DFT results

compound  space group  case  functional  volume [Å³ per atom]  experiment
tetragonal Ca2Pd4AgSb3  P-4m2  -  r2SCAN  21.8  -
4H-metallic silver  -  -1% biaxial strain in the (0001) plane  EAM (force field)  16.9  unstrained Ag (P63/mmc): volume = 18.04 Å³/atom (diffraction)
rhombohedral SrNi2Rh  R3m  -  r2SCAN  19.7  -
monoclinic Ba3B2S6  C2/c  -  r2SCAN+rVV10  26.2  -
monoclinic Ag2HgSiSe4  Pc  -  r2SCAN+rVV10  25.3  -
ZnInGa4  C2/m  -  r2SCAN  19.4  -
rhombohedral BiGeTe3  R-3  -  r2SCAN+rVV10  33.9  -
Yb2Zn17  R-3m  -  r2SCAN  15.5  volume = 16.38 Å³/atom (diffraction)
rhombohedral CsCo2PuBr8  R-3  -  r2SCAN+U  34.5  -
BaSn2  Fd-3m  -  SevenNet-0 (machine-learned potential)  33.2  BaSn2 (P-3m1): volume = 34.65 Å³/atom (293 K, diffraction)
monoclinic SrPt3Ge2  C2/m  -  r2SCAN  19.2  -
orthorhombic Pb2I3Cl  Pmn21  -  rev-vdW-DF2  35.9  -